PbPd/a-ZrO<sub>2</sub> interface by r2SCAN with HSE06 band edges (remark: a learned potential made the glass; doubtful) => E<sub>F</sub> − E<sub>v</sub> at the interface 3.71 eV
RhFe<sub>2</sub> (Cmmm) by DFT-r2SCAN => 11 component of the elastic stiffness tensor in Voigt notation 360 GPa, 12 component of the elastic stiffness tensor in Voigt notation 114 GPa, 13 component of the elastic stiffness tensor in Voigt notation 154 GPa, 22 component of the elastic stiffness tensor in Voigt notation 355 GPa, 23 component of the elastic stiffness tensor in Voigt notation 154 GPa, 33 component of the elastic stiffness tensor in Voigt notation 329 GPa
Pt<sub>3</sub>PdV<sub>2</sub> (Pmm2) by DFT-r2SCAN => magnetic moment per atom 0.00 μ_B/atom
GaCuSe<sub>2</sub> (P4<sub>2</sub>/m) by PET-OMat-S (machine-learned potential) => atomic volume 29.4 Å³ per atom [experiment: GaCuSe2 (I-42d): volume = 21.76 Å³/atom (293 K, diffraction)]
RhNi<sub>2</sub> (C2/c) by DFT-r2SCAN => magnetic moment per atom 0.87 μ_B/atom
BaLaCuO<sub>5</sub>B (P4bm) by DFT-r2SCAN => abs(C<sub>Q</sub>) for La 2.09 MHz, highest ν<sub>NQR</sub>(La) 0.448 MHz, EFG V<sub>zz</sub> (Cu) -8.79 ×10²¹ V/m², η<sub>Q</sub>(Cu) 0.09, abs(C<sub>Q</sub>) for Cu 46.8 MHz, highest ν<sub>NQR</sub>(Cu) 23.4 MHz
tungstenite (WS<sub>2</sub>) (P6<sub>3</sub>/mmc), substitutional chlorine impurity at the sulfur site neighboring a vacant sulfur site by DFT-HSE06 => total magnetization for charge state q = +1 0 μB, total magnetization for charge state q = 0 1 μB, total magnetization for charge state q = -1 0 μB
La2IrGa (P21/m) by DFT-r2SCAN => 44 component of the elastic stiffness tensor in Voigt notation 14.7 GPa, 55 component of the elastic stiffness tensor in Voigt notation 20.2 GPa, 66 component of the elastic stiffness tensor in Voigt notation 19.3 GPa, 15 component of the elastic stiffness tensor in Voigt notation 7.2 GPa, 25 component of the elastic stiffness tensor in Voigt notation 3.9 GPa, 35 component of the elastic stiffness tensor in Voigt notation 1.9 GPa
Ni<sub>4</sub>SrGe<sub>6</sub> (I-42m) by DFT-r2SCAN => atomic volume 16.1 Å³ per atom
Sc4NiCu2Al (R-3m) by DFT-r2SCAN => absorptive part ε<sub>2</sub> of the interband dielectric function averaged from 800 to 2500 nm 25
La<sub>4</sub>N<sub>2</sub>S<sub>3</sub> (C2/m), absolute temperature 600 K by r2SCAN+rVV10 => cutoff frequency for 50% of the phonon heat transport in 100 nm grains 62 cm^-1, cutoff frequency for 90% of the phonon heat transport in 100 nm grains 193 cm^-1
VAgP<sub>2</sub>Se<sub>6</sub> (P1) by r2SCAN+rVV10 => atomic volume 23.4 Å³ per atom [experiment: VAgP2Se6 (C2): volume = 23.35 Å³/atom (diffraction)]
InCuAu<sub>4</sub> (C2/m), constrained to the Au<sub>4</sub>AgIn lattice by DFT (LDA) => electronic DOS in a window of about ±0.2 eV centered on the Fermi energy 0.319 states/eV per atom
Cm2H4Te (R-3m) by DFT-r2SCAN => Cm spin moment magnitude (with SOC) 6.13 μB
trigonal TiTe<sub>2</sub> (0001)/rhombohedral RbIO<sub>3</sub> (11-20) interface by r2SCAN+rVV10 with HSE06 band edges (remark: this method failed a lab check: a barrier's change between two metals on one substrate) => E<sub>c</sub> − E<sub>F</sub> at the interface 1.78 eV, E<sub>F</sub> − E<sub>v</sub> at the interface 1.80 eV
B19 PtMo, [001] axis strained uniaxially by -1% by DFT-HSE06 => calculated energy band gap 0.00 eV
AlTi<sub>2</sub>N MAX phase(20-21) slab by DFT-r2SCAN => surface energy σ 2.00 J m⁻²
TaInMg<sub>2</sub>N<sub>4</sub> (I-42m) by DFT-r2SCAN => centre of the most intense infrared absorption band 644 cm^-1, infrared intensity I<sub>IR</sub> of the strongest IR-active phonon 4013 km/mol, total IR intensity 7944 km/mol, largest ω<sub>LO</sub> among the polar modes 786 cm^-1
Ru<sub>3</sub>ZrRa<sub>4</sub>O<sub>12</sub> (R-3m) by r2SCAN shifted to the HSE06 gap => calculated E<sub>onset</sub> − E<sub>g</sub> 0.08 eV, direct absorption edge (α = 10 μm⁻¹) 1.51 eV, optical absorption coefficient for vertical transitions at a wavelength of 589 nm 4.0 per μm, ideal solar cell efficiency η (thickness L = 0.5 μm, direct absorption) 30.3 %
V<sub>2</sub>SiO<sub>4</sub> (Fd-3m), temperature: 300 by r2SCAN+U (remark: without scattering by spins) => phonon thermal conductivity κ<sub>ph</sub> in the direction where it is highest, from the Boltzmann equation with r2SCAN+U at 300 K 35.58 W/m·K, orientation-averaged κ<sub>ph</sub> at 300 K with all elements monoisotopic (Boltzmann transport, r2SCAN with a Hubbard U correction) 35.64 W/m·K, r2SCAN+U phonon thermal conductivity in the a direction at 300 K from Boltzmann transport theory 35.58 W/m·K, b-axis κ<sub>L</sub> at 300 K from the phonon BTE with r2SCAN+U 35.58 W/m·K, phonon thermal conductivity in the c direction at 300 K from the BTE with r2SCAN+U force constants 35.58 W/m·K
ReWTa<sub>2</sub>TiB<sub>4</sub>C<sub>3</sub> (P3m1) by DFT-r2SCAN => compression modulus 333 GPa
IrTiTe<sub>4</sub> (P2/m) by r2SCAN+rVV10 => Ti 3d electron count per atom (filled states) 2.8, occupied Ti 3d band center relative to the Fermi level -2.43 eV, Ir 5d electron count per atom (filled states) 8.1, occupied Ir 5d band center relative to the Fermi level -3.05 eV, Te 5s electron count per atom (filled states) 1.9, occupied Te 5s band center relative to the Fermi level -11.52 eV
AuTe₂I (Pmma, #51), negative charge carriers (e⁻) by HSE06 with spin–orbit coupling => thermoelectric power (TEP) at 300 K with doping of 1e+18 per cubic centimetre 5 μV K⁻¹, thermoelectric power (TEP) at 300 K with doping of 1e+19 per cubic centimetre 3 μV K⁻¹, thermoelectric power (TEP) at 300 K with doping of 1e+20 per cubic centimetre -13 μV K⁻¹, thermoelectric power (TEP) at 300 K with doping of 1e+21 per cubic centimetre -35 μV K⁻¹
ScSmSi (I4/mmm) by DFT-r2SCAN => Sm 5d contribution to N(E<sub>F</sub>) in states per eV per Sm atom 0.49, Sc 3d contribution to N(E<sub>F</sub>) in states per eV per Sc atom 0.80, Si 3p contribution to N(E<sub>F</sub>) in states per eV per Si atom 0.11
ZnAg<sub>2</sub>Cu<sub>4</sub>Ni (P4/mmm) by MACE-MPA-0 (machine-learned potential) => Θ<sub>D</sub> (elastic) 294.9 K
AlZn<sub>2</sub>PdY<sub>4</sub>, (10-10) slab, film thickness ~7 Å, {211}-oriented with respect to the parent cubic axes, In in place of the outermost Al by DFT-HSE06 => vacuum work function 3.27 eV
BaP<sub>2</sub>O<sub>4</sub>H<sub>4</sub> (Ccce), substitutional chlorine impurity at the oxygen site, substituted fraction x = 1/16 by DFT (LDA) => net magnetic moment of the simulation cell (spin only) 1 μB, maximum local spin moment 0.265 μB
TiMoAuAl5 (Pmm2) by DFT-HSE06 => formation energy -0.39 eV/atom
C<sub>7</sub>H<sub>6</sub>BNO<sub>3</sub> (P2<sub>1</sub>/c) by r2SCAN+rVV10 => EFG V<sub>zz</sub> (B) 2.74 ×10²¹ V/m², η<sub>Q</sub>(B) 0.67, abs(C<sub>Q</sub>) for B 2.69 MHz, highest ν<sub>NQR</sub>(B) 1.44 MHz, EFG V<sub>zz</sub> (N) 11.3 ×10²¹ V/m², η<sub>Q</sub>(N) 0.82
AlIn<sub>2</sub>Hf (I-4m2) by LDA (VWN) => electronic DOS in a window of about ±0.2 eV centered on the Fermi energy 0.338 states/eV per atom, Fermi velocity averaged over the Fermi surface 6.637 10⁵ m/s
Li (110)/Si-terminated RuSi (111) by r2SCAN+rVV10 => work of separation 2.38 J m⁻², work of adhesion W<sub>ad</sub> (at most 2γ_metal) 1.10 J m⁻², equilibrium wetting angle θ<sub>eq</sub> 0 deg, film–substrate separation 1.43 angstrom
BaSrO2 (P4/mmm), electrons by HSE06 with spin–orbit coupling => thermoelectric power (TEP) at 300 K with doping of 1e+18 per cubic centimetre -506 μV K⁻¹, thermoelectric power (TEP) at 300 K with doping of 1e+19 per cubic centimetre -311 μV K⁻¹, thermoelectric power (TEP) at 300 K with doping of 1e+20 per cubic centimetre -138 μV K⁻¹, thermoelectric power (TEP) at 300 K with doping of 1e+21 per cubic centimetre -35 μV K⁻¹